Simulation summary

crystal, symmetry, case, functional, remark, result, measured
CdP2O6, I-42m, -, PBE, -, density 2.26 g/cm³; energy above competing phases 22 meV/atom; cohesive energy 4.88 eV/atom, "CdP2O6 (orthorhombic, P212121): density = 3.88 g/cm³ (X-ray diffraction)"
TaSiN2, P3m1, -, PBEsol, -, bulk modulus 258 GPa, -
potassium radium neptunium oxide (KRa2NpO6), I4/m, -, HSE06, -, theoretical least direct gap 3.23 eV, -
TiP-type ZrAs, P63/mmc, -, PBEsol, -, density 6.95 g/cm³; states at Fermi level 0.31 per eV per atom, -
potassium indium chloride (KInCl4), I41/a, -, r2SCAN, -, density 2.71 g/cm³; energy above competing phases 9 meV/atom; cohesive energy 3.11 eV/atom, -
NbRu2Al intermetallic, P4/mmm, -, PET-OMAD-S (machine-learned potential), without LO-TO splitting, top optical phonon 377 cm⁻¹, -
Nb2Sn3CdBa6O18, I4mm, -, "HSE06 with spin-orbit coupling where it matters, averaged at 300 K", -, mean hole mass in HSE06 0.72 mₑ, -
NbW3 intermetallic, Fm-3m, -, r2SCAN, -, volume 16.3 Å³ per atom, -
uranium platinum silicide (U2Pt3Si), P63/mmc, -, PBE, -, density 16.77 g/cm³; energy above competing phases 15 meV/atom; cohesive energy 6.34 eV/atom; states at Fermi level 1.79 per eV per atom, -
lead mercury bromide (PbHg3Br5), I4/mmm, -, r2SCAN+rVV10, -, net moment 0.00 μB per atom, -
W, Im-3m, -, rSCAN, -, density of states within about 0.4 eV of the Fermi level 0.423 states/eV per atom, -
copper chloride (CuCl), P-3m1, "temperature: 600, doping: 21", a relaxation time of 10 fs in r2SCAN with spin-orbit coupling, -, peak power factor with electrons at 600 K for 10 fs 7.1 μW/(cm K²); peak power factor with holes at 600 K for 10 fs 16.3 μW/(cm K²), -
ordered Ge1.5Si1.5N4, R-3m, +1.2% strain applied along the [0001] axis, PET-OMAD-S (machine-learned potential), -, volume 9.2 Å³ per atom, -
ordered CuIn0.5Al0.5Te2, I-4, -, HSE06, -, theoretical least direct gap 1.56 eV; density 5.56 g/cm³; energy above competing phases 2 meV/atom, -
LiScPdSn intermetallic, F-43m, -, r2SCAN+rVV10, -, energy of formation -0.84 eV per atom, -
AlCo2Ag, P4/mmm, -, MACE-MPA-0 (machine-learned potential), -, shear modulus (Hill average) 55.16 GPa; Young's modulus (Hill average) 145.8 GPa; elastic constant C11 178.4 GPa; elastic constant C12 109.1 GPa; elastic constant C13 124.7 GPa; elastic constant C33 152.1 GPa, -
δ-CuTi, P4/mmm, -, PBEsol, -, density 6.763 g/cm³; mean distance to the nearest neighbour 2.683 Å; lattice constant a 2.688 Å; lattice constant c 3.787 Å; mean distance from the Cu site to its 12 nearest neighbours 2.684 Å, "a = 3.14, c = 2.856 Å (δ, L1_0); CuTi (amorphous): density = 6.25 g/cm³"
Na2PbTiO4, P4/nmm, -, r2SCAN, -, net moment 0.00 μB per atom, -
lithium formate monohydrate (LiCH3O3), -, -1% (001) biaxial strain, PBE+D3(BJ), -, volume 9.5 Å³ per atom, -
holmium copper silicide (HoCuSi), P63/mmc, -, r2SCAN, 4f moments left out, net moment 0.00 μB per atom, "saturation moment per atom = 3.157 μB (in a saturating field, magnetization)"
cesium rubidium chloride (Cs2RbCl3), Immm, -, r2SCAN+rVV10, -, net moment 0.00 μB per atom, -
Cl4O2F6, P-1, -, "diffusion Monte Carlo on cohesion (with LDA's fixed nodes, against r2SCAN+rVV10)", -, correction by diffusion Monte Carlo to the cohesive energy -0.31 eV per atom, -
LiIO3, P63, -, PET-OMAD-S (machine-learned potential), without LO-TO splitting, top optical phonon 731 cm⁻¹, "highest zone-centre phonon = 848 cm⁻¹ (single crystal, E1 polar mode, Raman)"
hafnium zirconium nitride (Hf3Zr3N), P31m, -, PBEsol, -, energy of formation -0.57 eV per atom, -